Formula, Symmetry, Case, Theory, Remark, Magnetic moment per atom [μB/atom], experiment
Na2CePuBr8, P2/m, -, r2SCAN+U, -, 0.50, -
MgV3O8, P21/c, -, r2SCAN+U, -, 0.08, -
Y6CrTe2, P-62m, -, r2SCAN+rVV10, -, 0.00, -
FeCo4Ni3, Pmm2, -, r²SCAN, -, 1.54, -
CaLaCrWO6, Pc, -, r2SCAN+U, -, 0.10, -
Y4CoPt, C2/c, -, r²SCAN, -, 0.00, -
LuScTi4Co6, I4/mmm, under 7.5 GPa, PBEsol+SOC, -, 0.23, -
Pd14CuAu, Amm2, -, r²SCAN, -, 0.31, -
GeSiAs2, P3m1, -, r2SCAN+rVV10, -, 0.00, -
K3Ag4Te4, I-43m, -, r2SCAN+rVV10, -, 0.00, -
Ru2OF5, P3121, -, r²SCAN, -, 0.04, -
Ag2CdSiTe4, I-4, -, HSE06+D3, -, 0.00, -
CsErS2, R-3m, -, HISS, -, 0.75, -
NaCl-type UN, -, -, r2SCAN-L, in its own antiferromagnetic order, 0.00, -
Hf2Nb2Mn6GaAl, P3m1, -, r²SCAN, -, 0.01, -
La5MgCo2, Immm, -, r²SCAN, -, 0.00, -
LuMgTiH7, P4mm, -, r2SCAN+rVV10, -, 0.00, -
CrMn3Te8, R-3m, -, r2SCAN+rVV10, -, 0.98, -
clinopyroxene LiCrGe2O6, P2_1/c, -, DFT-LDA, in its own antiferromagnetic order, 0.00, -
ZnInON, P3m1, -, HSE, -, 0.00, -
BaZn3ScGaO7, P63mc, -, r²SCAN, -, 0.00, -
NbRuSi2, Pnnm, -, r²SCAN, -, 0.00, -
Sr3AgSn3, C2/m, -, GGA-PBEsol, -, 0.00, -
La6NiPt2, P2_1/c, -, r²SCAN, -, 0.07, -
C6H4Cl2CuN2S, P2_1/m, -, r2SCAN+rVV10, -, 0.00, -
Y3C2, C2/m, -, r²SCAN, -, 0.20, -
VTe2, P6_3mc, -, vdW-DF2, doubtful, 0.38, -
InSiS3, P1, -, r²SCAN, -, 0.00, -
Zn3Ni3(AsO4)4, P2_1/c, -, r2SCAN+U, -, 0.00, -
SnTa3S6, P6_3/mcm, -, r²SCAN, -, 0.00, -
Co3CuSb12, R-3, -, r²SCAN, -, 0.00, -
ilmenite-type NiTiO3, -, -, SCAN+rVV10, not the ground state, 0.40, "saturation moment per atom 0.446 μB (in a saturating field, 1.5 K, pulsed-field magnetisation)"